## ordered K$_{0.5}$Na$_{0.5}$F [R$\bar{3}$m, no. 166]
hybrid DFT (HSE06) results
computed VBM–CBM gap: 8.32 eV

## BaRhIrGe$_2$ [I$\bar{4}$m2, no. 119]
hybrid DFT (HSE06) results
computed VBM–CBM gap: 0.00 eV

## InNbCl6 [C2/m]
hybrid DFT (HSE06) results
computed VBM–CBM gap: 2.45 eV

## CaNb$_4$O$_{11}$ [P6$_3$22, no. 182]
hybrid DFT (HSE06) results
computed VBM–CBM gap: 4.24 eV

## Si [Imma]
hybrid DFT (HSE06) results
computed VBM–CBM gap: 1.44 eV
measured: Si (phase not stated): band gap = 1.12 eV (indirect, intrinsic)

## BaGaF$_5$ [P2$_1$, no. 4]
hybrid DFT (HSE06) results
computed VBM–CBM gap: 8.39 eV

## V$_3$TeCl$_7$ [P3m1, no. 156]
hybrid DFT (HSE06) results
computed VBM–CBM gap: 2.22 eV

## Sr$_2$VN$_3$ (001) [C2/c, no. 15], 6.1 Å thick
HISS+SOC results
computed VBM–CBM gap: 3.09 eV

## PmS$_2$ [P2$_1$/c, no. 14]
hybrid DFT (HSE06) results
remark: 4f levels left out
computed VBM–CBM gap: 1.07 eV

## CsAuH$_3$ (100) [I4/mmm, no. 139], 9.3 Å thick
HSEsol results
computed VBM–CBM gap: 4.02 eV

## Sc$_2$Zr$_2$Ta$_7$C$_9$ [P$\bar{1}$, no. 2]
DFT (r2SCAN) results
computed VBM–CBM gap: 0.00 eV

## RuSbP [P2$_1$/c, no. 14]
DFT (r2SCAN) results
computed VBM–CBM gap: 0.00 eV

## Ti4CrMoCo2 [P4/mmm]
MS-B86bl results
computed VBM–CBM gap: 0.00 eV

## Ti$_2$VGa$_3$ [Immm, no. 71]
DFT (r2SCAN) results
computed VBM–CBM gap: 0.00 eV

## mercury indium selenide [I$\bar{4}$, no. 82]
B3LYP results
computed VBM–CBM gap: 1.64 eV
measured: band gap = 1.58 eV (experimental column of Table 2)

## AlGaS$_2$Se [Cmc2$_1$, no. 36], (010) biaxial strain, ε = -1.6%
mTASK results
computed VBM–CBM gap: 3.88 eV

## CsBiIn$_2$Br$_6$ [R3, no. 146]
GW (G0W0 from r2SCAN) results
computed VBM–CBM gap: 4.09 eV

## In$_3$AlAs$_3$Sb [Pmm2, no. 25], pressurized to 0.5 GPa
N12-SX results
computed VBM–CBM gap: 0.63 eV

## double perovskite Ba$_2$MgTeO$_6$
an optimally tuned hybrid with spin-orbit coupling results
computed VBM–CBM gap: 4.97 eV

## CuMn$_3$Cr$_2$(PO$_4$)$_6$ [P1, no. 1]
hybrid DFT (HSE06) results
computed VBM–CBM gap: 0.88 eV

## CsBaHgF6 [Imma]
DFT (r2SCAN) results
computed VBM–CBM gap: 0.99 eV

## KGeTaO$_5$ [C2/c, no. 15]
GW (G0W0 from r2SCAN) results
computed VBM–CBM gap: 5.67 eV

## SrCrF6 [C2/m]
r2SCAN+U results
computed VBM–CBM gap: 0.99 eV

## Ta$_2$MnIn [P4/mmm, no. 123], same cell size and shape as Hf$_2$MnIn
vdW-DF2 results
computed VBM–CBM gap: 0.00 eV